Ti-Cu compound Ti$_2$Cu$_3$ (P4/nmm)
functional: PBEsol
formation energy: -0.1 eV per atom
expt.: formation enthalpy = -46.8 kJ/mol, or -0.09701 eV/atom (calorimetry)

Ti-Ta-Al compound Ti$_2$TaAl$_3$ (Cmmm)
functional: r2SCAN
formation energy: -0.4 eV per atom